In the gas phase, phosphorus has an electron affinity of 0.75 eV as a free atom.

The element terbium has an electron affinity of 0.13 eV.